Simulation summary

r2SCAN+rVV10 predicts that Ba2MnAlS5 (Cmc21) (remark: has imaginary modes) has a most imaginary phonon frequency of -126 cm-1. the RPA on formation and cohesion (on r2SCAN's orbitals) gives Pd$_4$Y$_3$As$_4$ (Immm) (remark: from grey As) a formation energy by the RPA of -1.131 eV per atom. r2SCAN+rVV10 gives a (01-15)-oriented VOHF surface (R3m) (remark: may be polar) a surface energy of 0.92 J/m2. r2SCAN with HSE06 band edges gives lithium in an interstitial position in wurtzite BeTe (P6$_3$mc) (defect formation energy minimized over growth conditions) a formation energy with Fermi level at valence band top (charge +1) of 0.07 eV and a formation energy with Fermi level at valence band top (charge 0) of 2.92 eV. r2SCAN gives alpha-ThSi2-type AmSi$_2$ a mean interband ε2 from 800 to 2500 nm of 40. sX-LDA predicts that WTiS$_3$Se (P3m1) has a calculated band gap of 0.00 eV. r2SCAN+rVV10 gives C₁₄H₈AgN₃O₃ (P1̄, triclinic) a hole mass (at 4° from [110]) of 6.9 m_e and a hole mass (at 13° from the normal to the ab plane) of 23 m_e. GW (G0W0 from r2SCAN) gives InBa$_2$O$_3$F (P4/nmm) a calculated band gap of 4.23 eV. Measurements on InBa2O3F (P4/nmm) find a band gap of 4.28 eV (powder, diffuse reflectance). HSE06 gives ScSbSe (P4/nmm) a density of states within about 0.2 eV of the Fermi level of 0.350 states/eV per atom. LDA gives Sc$_4$Se$_3$STe$_2$ (C2) (remark: doubtful: the gap is so narrow that the bands may be inverted) a hole mass (harmonic mean over directions) of 0.204 m_e. r2SCAN gives WZrCu$_6$S$_8$ (F-43m) a vibrational free energy (50 K) of 38 meV/atom, a vibrational free energy (100 K) of 34 meV/atom, a vibrational free energy (200 K) of 16 meV/atom, a vibrational free energy (298 K) of -11 meV/atom, a vibrational free energy (600 K) of -137 meV/atom and a vibrational free energy (1000 K) of -362 meV/atom. r2SCAN gives Zn$_2$RuCr (P4mm) a bulk modulus of 147 GPa. r2SCAN predicts that Sn$_2$PbBaO$_6$ (Pmm2) (ε$_{biax}$ = -1.5% in the (010) plane) has a longest distance from Pb to its first shell of neighbours of 2.616 Å and a strain normal to the (010) plane of 1.003 %. r2SCAN shifted to the HSE06 gap predicts that ZrTeO$_5$ (C2/c) has a refractive index at long wavelengths of 1.97, an electronic permittivity of 3.88, a refractive index at 589 nm of 2.01, a birefringence at long wavelengths of 0.145, a birefringence at 589 nm of 0.160 and a Abbe number of 37. r2SCAN+rVV10 predicts that a (001)-oriented Sn$_2$H$_3$CPO$_3$Cl$_2$ surface (P-1) (Cl termination above Sn) has an outer atoms move out from slab middle (Cl) of -0.01 Å. r2SCAN predicts that TaNbNi (Ima2) has a resistivity times mean free path along worst axis of 12.2 ×10⁻¹⁶ Ω m². TM predicts that PdPtMg$_2$ (Cmmm) has a formation energy of -0.71 eV/atom. BEEF-vdW gives a neutral germanium-on-tin antisite (site 2 of 4) in Sn$_4$Ge$_3$Si$_5$ (Pmm2) (24-atom simulation cell) a density of states within about 0.4 eV of the Fermi level of 0.082 states/eV per atom. r2SCAN gives BaPt2GaGe (P4/nmm) a states at the Fermi level of 0.62 per eV per atom. PBEsol predicts that GeO$_2$ (I4$_1$/amd) has a calculated band gap of 2.37 eV. Measurements on GeO2 (rutile, P42/mnm) find a band gap of 4.68 eV. HSEsol gives FeNbSb (F-43m) a calculated band gap of 1.24 eV. In the lab, it shows a band gap of 0.41 eV (room-temperature FTIR reflectance). r2SCAN+rVV10 predicts that PaCr$_2$Se$_6$ (C2/m) has a site moments (Cr) of 2.83 μB and a site moments (Pa) of 0.11 μB. r2SCAN gives CaCu4Al8 (I4/mmm) an interband ε2 (0.5 eV) of 85, an interband ε2 (0.75 eV) of 60, an interband ε2 (1 eV) of 48, an interband ε2 (1.25 eV) of 43, an interband ε2 (1.5 eV) of 43 and an interband ε2 (2 eV) of 38. r2SCAN+D3(BJ) gives Pb$_2$MgI$_6$ (C2/m) (uniaxially strained by +1.5% along [010]) a lowest optical phonon at the zone centre (negative if imaginary) of 15.28 cm⁻¹.